Compound & Symmetry & System & Theory & Remark & Result & experiment \\
\hline
AgSnO(AsO4) & C2/c & Sn on As's site, in equilibrium with the phases into which the crystal would decompose & r2SCAN with HSE06 band edges & further charges may be stable & formation energy for E$_{F}$ in the middle of the band gap 2.44 eV & - \\
V5W4 & P-3m1 & - & PET-OMat-S (machine-learned potential) & without LO-TO splitting & highest Γ-point phonon frequency 272 cm-1 & - \\
rhombohedral Y$_{3}$CeK$_{4}$Te$_{8}$ & R$\bar{3}$m, #166 & - & r2SCAN+rVV10 & - & average electron effective mass 2.20 m_0 & - \\
Ca2SnO4 & Pbam & - & r²SCAN & - & α$_{e}$ 1.70; electron polaron binding energy 117 meV; electron polaron mass 0.54 m_0; average ħω_LO 67 meV & - \\
monoclinic Pd$_{4}$La$_{3}$Si$_{2}$ & C2/m, #12 & - & r²SCAN & - & ε$_{2}$ at 3 eV excluding the intraband (Drude) term 11; ε$_{2}$ at 5 eV excluding the intraband (Drude) term 7.8 & - \\
cubic K$_{3}$SbTe$_{3}$ & P2$_{1}$3, #198 & - & r²SCAN & - & r2SCAN-calculated gap in the absence of spin-orbit effects 1.99 eV & - \\
orthorhombic CoLa$_{2}$C$_{4}$ & Ibam, #72 & - & r²SCAN & - & La 5d partial density of states at the Fermi level per eV per La atom 0.29; La 4f partial density of states at the Fermi level per eV per La atom 0.046; Co 3d partial density of states at the Fermi level per eV per Co atom 0.58; C 2p partial density of states at the Fermi level per eV per C atom 0.096 & - \\
Y8BiSb3Te4 & R-3m & - & r2SCAN+rVV10 & - & DOS at E$_{F}$ with SOC 0.38 per eV per atom & - \\
hexagonal AlFeLiH$_{6}$ & P6$_{3}$, #173 & - & r²SCAN & - & average electron effective mass 0.95 m_0 & - \\
cubic Al$_{2}$CoTi$_{3}$C & Fd$\bar{3}$m, #227 & - & r²SCAN & - & ε′(633 nm) 0.83; imaginary dielectric function ε$_{2}$(633 nm) 18 & - \\
YBiCoO6 & P-1 & - & r2SCAN+U+rVV10 & - & max. atomic moment 0.55 μ_B; saturation magnetic polarisation J$_{s}$ 0.00 T; energy change from FM to the most stable non-FM ordering -29 meV per magnetic atom & - \\
Cu3Au-type Cu$_{3}$Pt & - & substitutional Pb on the Pt site (PbPt), 1 out of 8 & HSE06 & - & energy of substitution 0.89 eV & - \\
trigonal germanium(II) telluride & P3m1, #156 & - & SCAN+rVV10 & - & average volume per atom 30.2 A^3/atom & GeTe (Fm-3m): volume 26.81 Å³/atom (diffraction) \\
tetragonal ZnNiRhHf & I$\bar{4}$m2, #119 & - & r²SCAN & - & computed E$_{gap}$ 0.00 eV & - \\
tetragonal Bi$_{2}$LaO$_{4}$I & P4/mmm, #123 & (1 0 2) facet, O termination above O and LaBi$_{2}$I, from the bulk band edges & HSE06 & - & E$_{vac}$ − E$_{CBM}$ 4.03 eV & - \\
Zn2P2S6 & R-3 & - & r2SCAN+rVV10 & - & layer thickness d (between outermost atomic centres) 3.20 Å; layer strain upon isolation from the bulk 0.0 %; bulk interlayer spacing 6.43 Å; minimum interlayer atom–atom distance 3.80 Å & - \\